Computed values

Q: What does r2SCAN give for Sc3RhGaAl2Sn2 (Amm2, #38)?
A: The ΔHf is -0.74 eV atom⁻¹.

Q: What does HSE06 give for Ba3In2O6 (I4/mmm, #139) (remark: doubtful: it includes the strain energy of another functional's geometry)?
A: The ΔHf is -2.20 eV atom⁻¹.

Task: estimate the r2SCAN result for Ba2AuSn (P4/mmm, #123).
Answer: ΔHf -0.74 eV atom⁻¹

Task: estimate the r2SCAN result for Y4SiTeS2 (P2/m, #10).
Answer: ΔHf -1.76 eV atom⁻¹

Q: What does r2SCAN give for HfZrBiP (P6_3mc, #186)?
A: The ΔHf is -1.02 eV atom⁻¹.

Q: What does r2SCAN give for Cu2(PO4)F (C2/c, #15)?
A: The ΔHf is -1.71 eV atom⁻¹.

Task: estimate the r2SCAN result for MnCu3 (Pm-3m, #221).
Answer: ΔHf 0.01 eV atom⁻¹

Task: estimate the r2SCAN result for CuMg14ZnO16 (Pmmm, #47).
Answer: ΔHf -2.73 eV atom⁻¹

Task: estimate the HSE06 result for Na3Cu2AuC6 (C2/m, #12).
Answer: ΔHf 0.26 eV atom⁻¹

Task: estimate the r2SCAN result for V12WAl3 (Pmmm).
Answer: ΔHf -0.14 eV atom⁻¹

Q: What does PBEsol give for CoGa3 (P42/mnm)?
A: The ΔHf is -0.30 eV atom⁻¹.
In experiments on CoGa3 (P42/mnm), the formation enthalpy is -118 kJ/mol (by high-temperature direct synthesis calorimetry).

Task: estimate the HSE06+D3 result for B11 TiAu (P4/nmm, #129).
Answer: ΔHf -0.45 eV atom⁻¹

Task: estimate the r2SCAN+U result for cubic perovskite KUO3.
Answer: ΔHf -3.18 eV atom⁻¹
Measurements on KUO3 (Pm-3m) find a formation enthalpy of -1522.9 kJ/mol (powder, 298.15 K, solution calorimetry).

Q: What does r2SCAN give for Li3ScSe3 (R-3, #148)?
A: The ΔHf is -1.61 eV atom⁻¹.

Task: estimate the rev-vdW-DF2 result for Sn2TeS6 (P-31m, #162) (remark: doubtful: it includes the strain energy of another functional's geometry).
Answer: ΔHf -0.35 eV atom⁻¹

Task: estimate the r2SCAN result for In5Bi (C2/m, #12).
Answer: ΔHf 0.01 eV atom⁻¹